Computed values

Crystal & Space group & System & Functional & Remark & Result & lab value \\
\hline
tellurobismuthite (bismuth telluride) & - & - & optB86b-vdW & - & volume per atom 34.7 Å³/atom & volume = 33.95 Å³/atom (diffraction) \\
rock salt lanthanum monoxide & - & biaxial ε∥ = -3%, (001) plane & TM & - & volume per atom 16.1 Å³/atom & - \\
tetragonal Ca2Pd3Sb4 & #139 & neutral Sb vacancy (V(Sb)) & r²SCAN & - & total magnetic moment difference (cell with one vacancy minus perfect cell) 0.00 μ_B & - \\
cubic Ca6Si2NF & #225 & - & HSE06 & - & calculated smallest valence-to-conduction band separation at the same k-point 0.67 eV; calculated SOC-corrected band gap 0.66 eV & - \\
tetragonal ordered W0.5Mo0.5Ge0.25Si1.75 & #99 & - & HSE06 & - & E_f -0.40 eV atom⁻¹ & - \\
rhombohedral ordered Mg0.5Cd0.5O & #166 & neutral O vacancy (V(O)), oxygen-rich environment & r²SCAN & - & ΔEf 4.32 eV & - \\
orthorhombic ScZr2Ni4Ge4 & #71 & - & r²SCAN & - & elastic modulus c44 88.3 GPa; elastic modulus c55 86.5 GPa; elastic modulus c66 102 GPa & - \\
Zr2PdZn16 & R3m & - & r²SCAN & - & bare Drude plasma energy 3.79 eV; smallest principal value of unscreened ħω_p 3.73 eV; ħω of the lowest plasmon 13.50 eV; solar absorptance αs (opaque) 42 %; luminous transmittance of a 10 nm thick film 24 %; hyperbolic bandwidth 0.00 eV & - \\
CaAuO2 & C2/m & - & r²SCAN+D3(BJ)-ATM & without LO-TO splitting & highest phonon wavenumber at q = 0 (without LO–TO splitting) 589 1/cm & - \\
rhombohedral Sc3Zr3TiN8 & #166 & - & r²SCAN & - & G-modulus 161 GPa; Young's modulus E 388 GPa; Poisson ratio (ν) 0.20; mass density 5.23 g/cm^3; bulk modulus −V(∂P/∂V) 218 GPa; universal anisotropy index A^U 0.02 & - \\
monoclinic zirconium dioxide & - & 300 K & r²SCAN & - & third-order force as a percentage of the second-order force for classical thermal displacements 12; 100 × τ_4ph⁻¹/τ_total⁻¹ for heat-carrying modes 5; off-diagonal contribution to lattice thermal conductivity in percent 4 & - \\
Al2O3 (aluminum oxide) & - & Pd interstitial migration, corundum, q=+2, unpaired electrons: 2 & r²SCAN & If the spin changes on the way, to 0 unpaired electrons, the barrier in r2SCAN could be as low as 2.42 eV; If the spin changes on the way, to 0 unpaired electrons, the barrier in HSE06 could be as low as 2.41 eV; this method missed its lab check & migration barrier in all three dimensions 2.98 eV & - \\
hexagonal Rh6In3Sn2B2 & #189 & - & r²SCAN & - & Vzz(Rh) -7.70 ×10²¹ V/m²; Rh-site field-gradient asymmetry parameter 0.46; Vzz(In) -16.5 ×10²¹ V/m²; In-site field-gradient asymmetry parameter 0.28; unsigned quadrupole coupling constant (QCC) of In 308 MHz; max. NQR freq. (In) 51.1 MHz & - \\
hexagonal Ni2BiTe & #187 & - & r²SCAN+rVV10 & with most of the surface rearranged & elongation of the Wulff polyhedron 1; flatness of the crystal's equilibrium form 1.36; average surface energy γ_avg of the Wulff particle 0.76 J m⁻²; formation energy E_f of 5 nm NPs 0.004 eV atom⁻¹; ECS sphericity 0.95 & - \\
hexagonal ordered W0.5Mo0.5S2 & #187 & 600 K & r²SCAN+rVV10 & - & median group velocity of heat-carrying phonons along the direction of lowest thermal conductivity 1.5 km/s; median relaxation time τ of the heat carriers in the most thermally resistive direction 36 ps & - \\
Sc2SnAs & Cmcm & - & r²SCAN & - & Sc 3d electron count per atom (filled states) 1.8; centroid of the occupied Sc 3d PDOS (EF = 0) -2.03 eV; Sn 5s electron count per atom (filled states) 1.4; centroid of the occupied Sn 5s PDOS (EF = 0) -7.72 eV; Sn 5p electron count per atom (filled states) 3.1; centroid of the occupied Sn 5p PDOS (EF = 0) -2.63 eV & - \\
monoclinic ordered Ca3SbAs0.5P0.5 & #14 & - & r²SCAN+rVV10 and r²SCAN & - & electron Fröhlich parameter αe 1.89; polaronic binding energy of a conduction electron 40 meV; electron effective mass including polaronic renormalisation 1.2 m₀; αh 1.51; hole polaron stabilization energy 33 meV; polaron-renormalized hole effective mass 0.72 m₀ & - \\
triclinic ordered PdGeSe0.25S0.75 & #1 & - & PET-OMat-S (machine-learned potential) & - & polycrystalline transverse sound velocity 2.668 km/s; elastic Debye temperature θD 338.4 K & - \\
monoclinic RbTl2SbO4 & #8 & - & r²SCAN & - & E_hull 73 meV/atom; E_coh 3.63 eV atom⁻¹; mass density 6.26 g/cm^3; ΔHf (incl. SOC) -1.233 eV atom⁻¹ & - \\
orthorhombic copper zinc silicon sulfide & - & - & DD-r²SCANH with spin-orbit coupling & - & calculated bandgap energy 2.87 eV & band gap = 3.04 eV (orthorhombic, wurtzite-derived) \\
rhombohedral Sr2La2ZnW2O12 & #166 & - & r²SCAN & - & volume per atom 12.8 Å³/atom & - \\
tetragonal BaCuSF (barium copper sulfur fluoride) & #129 & interstitial H atom (H(i)), growth conditions giving the lowest defect formation energy & r²SCAN with HSE06 band edges & further charges may be stable & formation energy with the Fermi level at midgap 2.25 eV & - \\
rhombohedral Li3Y3PaS8 & #166 & - & r²SCAN & - & magnetic polarization J 0.035 T & - \\
trigonal CsTl2Fe3O6 & #150 & - & HSE06 & - & calculated bandgap energy 3.51 eV & - \\